Computed values

r2SCAN0 run on Sr4V2O4(Se2O5)(SeO3)4 in Fdd2 finished: volume per atom = 14.9 Å³/atom [measured: volume = 14.90 Å³/atom (296 K, diffraction)]
r2SCAN+rVV10 with HSE06 band edges run on TiF4 in Pnma, Nb on Ti's site, site 4c at 0.07 0.25 0.14 (remark: further charges may be stable) finished: zero-phonon line energy E_ZPL for capture of a hole by the defect with charge 0 = 5.22 eV, structural relaxation energy after a defect of charge 0 captures a hole = 0.96 eV, average phonon energy for hole capture in charge state 0 = 79 meV, HR factor S, lower limit (h⁺ capture, charge state 0) = 12.1, PL peak position for radiative hole capture by the 0 charge state = 4.26 eV
r²SCAN run on SrRhCu2 in Pmmn finished: mean imaginary part of the interband dielectric function from 800 to 2500 nm = 27
GGA-PBEsol run on Ba2ZnTe2F2 in P-4m2, [001]–[100] shear strain: +1.12% finished: lowest zone-center optical phonon frequency (negative if imaginary) = 60.18 1/cm, ⟨ε∞⟩ = 5.865, static refractive index n(0) averaged over directions = 2.422
r²SCAN run on amorphous Zr44Cu31N25 (remark: a learned potential made the glass) finished: density = 6.997 g cm⁻³, ⟨CN⟩ = 10.277, mean bond length = 2.754 Å, energy of formation = -0.798 eV/atom
HSE run on Pd2Si in P-62m, +1.5% uniaxial strain along [11-20] finished: volume per atom = 14.0 Å³/atom [measured: unstrained Pd2Si (P-62m): volume = 13.94 Å³/atom (diffraction)]
r2SCAN+SOC run on CsCN3O6 in P21/c finished: valence-band spin splitting = 0.00 meV, VB spin-splitting coefficient α = 0.00 eV Å, spin splitting ΔCB = 0.00 meV, conduction-band spin-splitting coefficient α = 0.00 eV Å
r2SCAN+rVV10 run on CdC5ONH5Cl2 in C2/c finished: average Bader charge of N = -1.35 e, average Bader charge of H = 0.20 e, average Bader charge of Cd = 1.27 e, average Bader charge of C = 0.34 e, average Bader charge of O = -1.25 e, average Bader charge of Cl = -0.68 e
r²SCAN run on GeSiC in P3m1, at 3 GPa finished: (ρλ)_c = 25.10 10⁻¹⁶ Ω m²
HSE run on CaP4O11 in Cmce, N atom occupying an O lattice site, 16g (0.1, 0.01, 0.27) finished: E(0/-) - E_VBM = 2.37 eV, E_CBM - E(0/-) = 5.03 eV
HSE run on monoclinic ZrO2 in P21/c, C on O's site next to Ta on Zr's site (remark: the host may rearrange around C_O–Ta_Zr(+7); C_O–Ta_Zr(+7) may not be converged; shallow levels aren't counted) finished: highest stable charge state = 7 e
TPSS run on SrAg2Y in Fm-3m finished: volume per atom = 26.0 Å³/atom
r²SCAN run on Ba3Ag3Ga in C2/m finished: DOS at EF = 0.66 per eV per atom
HSE run on ordered Ba0.8Sr0.2O in I4/m, N atom occupying an O lattice site, 2b site (0, 0, 0.5) finished: E(0/-) - E_VBM = 2.22 eV, E_CBM - E(0/-) = 1.27 eV
HSE run on ThZrTiO6 in Cm, (010) slab, slab thickness = 5.8 Å finished: surface EA = 1.99 eV
r2SCAN+rVV10 run on BaAg6Ge2 in P4/mmm, (103) slab finished: workfunction = 3.81 eV
r²SCAN run on jadeite (NaAlSi2O6) in C2/c finished: static dielectric constant = 7.1 [measured: static permittivity = 10 (jadeite, 298 K)]
r²SCAN run on YCu5In7 in Imm2 finished: n(Y 4d) per atom summed over filled states = 2.4, yttrium 4d band centre (filled states only, Fermi level at zero) = -2.36 eV, n(Cu 3d) per atom summed over filled states = 9.7, copper 3d band centre (filled states only, Fermi level at zero) = -3.47 eV, n(In 5s) per atom summed over filled states = 1.1, indium 5s band centre (filled states only, Fermi level at zero) = -6.12 eV
r²SCAN run on SrMg2Zn2Sn2 in R-3m finished: width of the hyperbolic region = 0.00 eV, mean imaginary part of the interband dielectric function from 800 to 2500 nm = 23
r2SCAN+rVV10 run on P63/mmc AuSn (10-10)/I4mm BaSrTi2O6 (110) [perovskite (100)] junction finished: shortest film–substrate distance = 2.14 Å, interface dipole = 0.181 eV
r2SCANh, of the electrons alone, at long wavelengths run on MgWO4 (magnesium tungsten oxide) in C2/m finished: linear birefringence = 0.299, RI = 1.929 [measured: MgWO4 (P2/c): refractive index = 2.2027 (at 633 nm, greatest principal value, prism coupler)]
r²SCAN run on SrLaIr4Ge4 in P4/mmm finished: shortest Ir–Ge distance = 2.46 Å, shortest La–Ge distance = 3.27 Å, shortest Sr–Ge distance = 3.28 Å
r2SCAN+rVV10 run on gamma-cuprous bromide in F-43m, (311) slab (remark: may be polar) finished: surface energy σ = 0.32 J/m²
GGA-PBEsol run on Cs3CdH5 in I4/mcm finished: volume per atom = 23.4 Å³/atom
HSE run on YP5 (yttrium pentaphosphide) in P21/m, -1.6% uniaxial deformation along [010] (remark: without LO-TO splitting) finished: highest-frequency Γ mode without LO–TO splitting = 529 1/cm
r²SCAN run on 4Hb-tantalum(IV) sulfide finished: mean density of states in a window of roughly ±0.4 eV centred on EF = 0.505 states/eV per atom
r²SCAN run on Na2ScNpS4 in P2/m finished: E above hull = 25 meV/atom, E_coh = 4.74 eV/atom, density = 4.28 g cm⁻³, formation energy with SOC = -1.908 eV/atom
r²SCAN run on WRuRhIr in Pmmm finished: volume per atom = 14.2 Å³/atom
r²SCAN run on La2Au3Zn4Ga in P-4m2 finished: EFG tensor eigenvalue Vzz for La = 5.77 ×10²¹ V/m², ηQ(La) = 0.12, magnitude of e²qQ/h at the La site = 28.7 MHz, maximum lanthanum nuclear quadrupole resonance (NQR) frequency = 6.15 MHz, EFG tensor eigenvalue Vzz for Ga = -7.48 ×10²¹ V/m², ηQ(Ga) = 0.00
r2SCAN+U run on Rb5Np2Cl12 in P-1 finished: current spin polarization = 100 %
r²SCAN run on LiBi3O4Cl2 in Amm2 finished: EFG tensor eigenvalue Vzz for Li = 0.30 ×10²¹ V/m², ηQ(Li) = 0.02, magnitude of e²qQ/h at the Li site = 0.286 MHz, maximum lithium nuclear quadrupole resonance (NQR) frequency = 0.143 MHz, EFG tensor eigenvalue Vzz for O = -5.85 ×10²¹ V/m², ηQ(O) = 0.07
PET-MAD-S 1.6 (machine-learned potential) run on RbCaSbBr6 in P312 finished: E_f = -1.66 eV/atom